Calculations on CrRuIrGa (space group R3m, no. 160) with DFT-PBEsol yield an E_f of -0.25 eV atom⁻¹.

Calculations on Y2CuP (space group Amm2, no. 38) with DFT (r2SCAN) yield an E_f of -0.97 eV atom⁻¹.

With DFT (r2SCAN), we obtain for Zr3AgGa3 (space group C2/m) an E_f of -0.54 eV atom⁻¹.

With hybrid DFT (HSE06), we obtain for In2AlP2As (space group P-3m1, no. 164) (remark: doubtful: it includes the strain energy of another functional's geometry) an E_f of -0.13 eV atom⁻¹.

With hybrid DFT (HSE06), we obtain for ZrSnTe3 (space group Pnma) an E_f of -0.74 eV atom⁻¹.

Calculations on Ti3C (space group Immm, no. 71) with DFT (LDA) (remark: doubtful: it includes the strain energy of another functional's geometry) yield an E_f of -0.42 eV atom⁻¹.

With r2SCAN+SOC, we obtain for CsHI2 (space group I4/mcm, no. 140) an E_f of -1.03 eV atom⁻¹.

Calculations on Na4TeO5 (space group I4, no. 79) with DFT (r2SCAN) yield an E_f of -1.66 eV atom⁻¹.

With DFT (r2SCAN), we obtain for LiInSeS (space group I212121) an E_f of -1.09 eV atom⁻¹.

Calculations on Y2CuAgSe4 (space group C2/m, no. 12) (C2/m ordering, 0% unlike pairs) with MACE-MPA-0 (machine-learned potential) yield an E_f of -1.21 eV atom⁻¹.

With rVV10, we obtain for corundum-type Mg4Ta2O9 an E_f of -3.04 eV atom⁻¹.

With SevenNet-l3i5 (machine-learned potential), we obtain for Tb2O2Te (space group I4/mmm, no. 139) an E_f of -2.97 eV atom⁻¹.

With r2SCAN+rVV10, we obtain for ZnIn5Se8 (space group F-43m, no. 216) an E_f of -0.66 eV atom⁻¹.

Calculations on HfMn4Zn (space group F-43m, no. 216) with DFT (r2SCAN) yield an E_f of -0.01 eV atom⁻¹.

With r2SCAN+rVV10, we obtain for Sr4PbTeSe4 (space group I4/m, no. 87) an E_f of -1.97 eV atom⁻¹.

Calculations on MnSc2TiO6 (space group R3, no. 146) with r2SCAN+U yield an E_f of -3.36 eV atom⁻¹.

With DFT (r2SCAN), we obtain for Co3Cu2AgIn2 (space group R3m, no. 160) an E_f of 0.24 eV atom⁻¹.

Calculations on TiNb3O6 (space group R-3, no. 148) with DFT (r2SCAN) yield an E_f of -2.79 eV atom⁻¹.

With PBEsol+D3, we obtain for Cd2ZnSeTe2 (space group I-4m2) an E_f of -0.40 eV atom⁻¹.

Calculations on HfPd (space group Cmcm) with WC (remark: doubtful: it includes the strain energy of another functional's geometry) yield an E_f of -0.68 eV atom⁻¹. As measured, HfPd (Cmcm) has a formation enthalpy of -134.8 kJ/mol (high-temperature mixing calorimetry at 1400 K).

Calculations on Cu2MgSnSe4 (space group I-42m) with r2SCAN+rVV10 yield an E_f of -0.60 eV atom⁻¹.

With DFT (LDA), we obtain for monoclinic TlGaSe2 (space group C2/c, no. 15) an E_f of -0.51 eV atom⁻¹.

With DFT-PBEsol, we obtain for V11Pt (space group Immm, no. 71) an E_f of -0.18 eV atom⁻¹.

Calculations on In2GaAlSb4 (space group R3m) with PBEsol+D3 yield an E_f of -0.08 eV atom⁻¹.